Simulation summary

## BaOs6Sb2Sc8Sr (space group P4mm)
r2SCAN results
computed band gap: 0.00 eV

## Na2S4SbSc (space group P2/m)
AK13 results
computed band gap: 1.93 eV

## skutterudite iridium triantimonide, (111) plane strained biaxially by -0.8%
sX-LDA results
remark: doubtful: the gap is so narrow that the bands may be crossed or inverted
computed band gap: 0.02 eV

## Ca4CoO6 (space group R-3c)
r²SCAN+U results
computed band gap: 1.82 eV

## AgBr2 (space group C2/m)
r²SCAN+rVV10 results
computed band gap: 0.00 eV

## BaO3Sn2 (space group Cmcm)
HSE06 results
computed band gap: 1.34 eV

## Cl6Fr2GdNa (space group Fm-3m)
HSE06 results
computed band gap: 6.33 eV

## Al4GaInSe6 (space group Cm), +2.25% shear deformation between [010] and [001]
BLYP+D3 results
computed band gap: 1.82 eV

## Cu3NiSi2Sr2 (space group P3m1)
PBEsol results
computed band gap: 0.00 eV

## Pt2NiPdS8 (space group P-1)
HSE06 results
computed band gap: 0.00 eV

## Br6NaOs (space group C2/c)
HSE06 results
computed band gap: 1.42 eV

## C17H10N5O8Te4 (space group P-1)
HSE06+D3(BJ) results
computed band gap: 1.05 eV

## AgRu5W4 (space group C2/m), at the lattice parameters of Nb4Ru5Ag
HISS results
computed band gap: 0.00 eV

## SrAl2S4 (strontium thioaluminate) (space group I422), (110) plane strained biaxially by +1.6%
HSE06 results
computed band gap: 4.87 eV

## CdHg2ZnS4 (space group Cm), -1.5% uniaxial strain along [100], other dimensions held
GW (G0W0 from HSE06) results
computed band gap: 1.55 eV

## YTiAs (space group I4/mmm)
r2SCAN results
computed band gap: 0.00 eV

## Cd5SSeTe3 (space group Cm), +4.5% biaxial strain in the (001) plane
PBE0 results
computed band gap: 1.76 eV

## Hf2InMo (space group P4/mmm)
SCAN results
computed band gap: 0.00 eV

## Bi2BrO4Tl (space group P4/mmm)
HSE06 results
computed band gap: 2.28 eV

## LiBaBO3 (space group P21/c)
r2SCAN results
computed band gap: 5.05 eV

## Rb3Pr2NdO6 (space group C2/m)
HSE06 results
remark: 4f levels left out
computed band gap: 4.81 eV

## Sr2CrNbO6 (space group C2/m)
HSE06 results
computed band gap: 3.40 eV
experiment: Sr2CrNbO6 (Fm-3m): band gap = 2.36 eV (diffuse reflectance)

## gamma-gallium monoselenide (space group R3m)
GW (G0W0 from r²SCAN) results
computed band gap: 2.21 eV
experiment: band gap = 2.0 eV

## Ba5O13Sn4 (space group P4/mmm)
HSE06 results
computed band gap: 2.66 eV

## ZnZrF6 (space group Fm-3m)
HSE06 results
computed band gap: 8.69 eV

## VO (vanadium(II) oxide) (space group Pmmn)
HSE06 results
computed band gap: 3.16 eV

## BaCu2S2 (space group I4/mmm)
DD-r²SCANH with spin-orbit coupling results
computed band gap: 1.43 eV
experiment: BaCu2S2 (α, Pnma): band gap = 2.3 eV

## Mn3Ti3Sn2O16 (space group Cm)
HSE06 results
computed band gap: 3.37 eV

## NP2Zr6 (space group C2/m)
r2SCAN results
computed band gap: 0.00 eV

## C4Sc5Ta (space group C2/m)
r2SCAN results
computed band gap: 0.00 eV

## CeF8Sr2 (space group I-42m)
HSE06 results
computed band gap: 4.97 eV

## CdHgSe4Sn (space group I-4)
HSE06 results
computed band gap: 1.28 eV